Calculated properties

r²SCAN+U run on Ca2NbWO6 (No. 14) finished: S_vib(50 K) = 10 J/(mol K), S_vib(100 K) = 46 J/(mol K), S_vib(200 K) = 131 J/(mol K), S_vib(298 K) = 202 J/(mol K), S_vib(600 K) = 355 J/(mol K), S_vib(1000 K) = 478 J/(mol K)
GGA-PBEsol run on B3PAsSb (Cm) finished: minimum optical phonon frequency ω_min at the Γ point (imaginary modes negative) = 145.3 cm⁻¹, mean linear expansion coefficient α at 300 K = 3.713 10⁻⁶/K, mode-averaged Grüneisen parameter at T = 300 K = 0.759, isobaric heat capacity at 300 K = 102.06 J/(mol K), entropy at 298.15 K = 95.22 J/(mol K)
PBEsol+DMFT run on ordered TiIn0.5Al0.5 (No. 123) finished: electronic specific heat coefficient = 6.504 mJ/(mol K²)
r²SCAN run on LuZn12 (No. 139) finished: energy above the ground-state hull = 2 meV per atom, cohesive energy = 1.87 eV per atom, DOS(E_F) = 0.18 per eV per atom, bare electronic specific heat coefficient γ = 5.5 mJ/(mol K²), crystallographic density D_x = 8.24 g cm⁻³
PBEsol+DMFT run on Nb2MoCrN4 (No. 187) finished: electronic specific heat coefficient = 14.648 mJ/(mol K²)
PBEsol+DMFT run on AlVSe4 (No. 10), in the AlTaSe4 lattice finished: electronic specific heat coefficient = 11.622 mJ/(mol K²)
PBEsol+DMFT run on face-centered cubic cobalt (Co) finished: electronic specific heat coefficient = 13.01 mJ/(mol K²) [experiment: Co (P63/mmc): Sommerfeld coefficient 4.74 mJ/(mol K²) (low-temperature calorimetry)]
r²SCAN run on Y2Pt4Ge3Sb (P-4m2) finished: energy above the ground-state hull = 101 meV per atom, cohesive energy = 5.39 eV per atom, DOS(E_F) = 0.55 per eV per atom, bare electronic specific heat coefficient γ = 13.0 mJ/(mol K²), crystallographic density D_x = 11.2 g cm⁻³, formation enthalpy with spin-orbit coupling = -0.855 eV per atom
r²SCAN run on LaNiGe2Si (No. 107) finished: energy above the ground-state hull = 42 meV per atom, cohesive energy = 4.84 eV per atom, DOS(E_F) = 0.22 per eV per atom, bare electronic specific heat coefficient γ = 2.60 mJ/(mol K²), crystallographic density D_x = 6.79 g cm⁻³
r²SCAN run on YMgCuP2 (No. 156) finished: S_vib(50 K) = 13.0 J/(mol K), S_vib(100 K) = 44.5 J/(mol K), S_vib(200 K) = 103.0 J/(mol K), S_vib(298 K) = 146.0 J/(mol K), S_vib(600 K) = 228.5 J/(mol K), S_vib(1000 K) = 291.0 J/(mol K)
GGA-PBEsol run on MgAl2GeN4 (No. 121) finished: minimum optical phonon frequency ω_min at the Γ point (imaginary modes negative) = 280.2 cm⁻¹, mean clamped-ion dielectric constant = 4.864, mean linear expansion coefficient α at 300 K = 3.461 10⁻⁶/K, mode-averaged Grüneisen parameter at T = 300 K = 0.772, isobaric heat capacity at 300 K = 130.48 J/(mol K), entropy at 298.15 K = 99.12 J/(mol K)
r²SCAN run on rocksalt tantalum carbide (TaC) (No. 225) finished: volume V at T = 300 K = 11.20 Å^3/atom, crystal density (300 K) = 14.30 g cm⁻³, static bulk modulus = 339 GPa, B(0 K) = 333 GPa, B(300 K) = 329 GPa, Cp at 300 K = 38.0 J/(mol K) [experiment: volume 11.04 Å³/atom (diffraction), density 14.5 g/cm³ (cubic, 293 K), bulk modulus 344 GPa (room-temperature experiment of Brown et al. 1966), heat capacity 8.76 cal/(mol K) (298.15 K, low-temperature calorimetry)]